First-principles data

[r2SCAN meta-GGA] MoN [P63/mmc], +0.5% uniaxial strain along [0001] (remark: without LO-TO splitting): top zone-centre optical mode = 595 1/cm
[r2SCAN+rVV10] SrSn₂Te₃ [P3̄m1] (remark: without LO-TO splitting): top zone-centre optical mode = 145 1/cm
[DFT-LDA] Ta₃Tl [P4/mmm] (remark: without LO-TO splitting): top zone-centre optical mode = 186 1/cm
[r2SCAN meta-GGA] β-cristobalite SiO₂ [Fd3̄m] (remark: has imaginary modes; without LO-TO splitting): top zone-centre optical mode = 1215 1/cm [experiment: SiO2 (rutile (stishovite), P42/mnm): highest zone-centre phonon = 967 cm⁻¹ (Raman scattering)]
[DFT (PBEsol)] HfTiMoCu [F4̄3m] (remark: without LO-TO splitting): top zone-centre optical mode = 238 1/cm
[r2SCAN meta-GGA] Zr₅Ir₃ [P6₃/mcm] (remark: without LO-TO splitting): top zone-centre optical mode = 284 1/cm
[DFT (PBEsol)] ZrSiO₄ [I4₁/amd], biaxial ε∥ = +2%, (110) plane (remark: without LO-TO splitting): top zone-centre optical mode = 970 1/cm [experiment: unstrained ZrSiO4 (zircon, tetragonal, I41/amd): highest zone-centre phonon = 1008 cm⁻¹ (Raman spectroscopy)]
[PET-OMat-S+D3(BJ) (machine-learned potential)] gray Se (remark: doubtful: it relaxed to a cell whose proportions differ from the given one's by over 8%; without LO-TO splitting): top zone-centre optical mode = 207 1/cm [experiment: highest zone-centre phonon = 237 cm⁻¹ (trigonal, A1 mode, Raman scattering)]
[r2SCAN meta-GGA] Hf4SnPbAs6 [I-42m], +0.8% biaxial strain in the (100) plane (remark: without LO-TO splitting): top zone-centre optical mode = 234 1/cm
[DFT (PBEsol)] Sr₃Sc₂O₆ [I4/mmm], biaxial ε∥ = -1.2%, (001) plane (remark: without LO-TO splitting): top zone-centre optical mode = 665 1/cm
[r2SCAN meta-GGA] YBi3O6 [R-3] (remark: without LO-TO splitting): top zone-centre optical mode = 623 1/cm
[HSE06 hybrid DFT] Nb₃Ni₂ [I4/mmm] (remark: without LO-TO splitting): top zone-centre optical mode = 238 1/cm
[HSEsol] SrNi₂In₂ [I4/mmm] (remark: without LO-TO splitting): top zone-centre optical mode = 191 1/cm
[PET-OMat-S (machine-learned potential)] AuSnInSe3 [Cmcm] (remark: without LO-TO splitting): top zone-centre optical mode = 217 1/cm
[DFT (PBEsol)] CrB-type TaB, biaxial ε∥ = +1.6%, (001) plane (remark: without LO-TO splitting): top zone-centre optical mode = 643 1/cm
[HSE06+D3(BJ)] ordered InSe₀.₂₅S₀.₇₅ [Cm] (remark: without LO-TO splitting): top zone-centre optical mode = 322 1/cm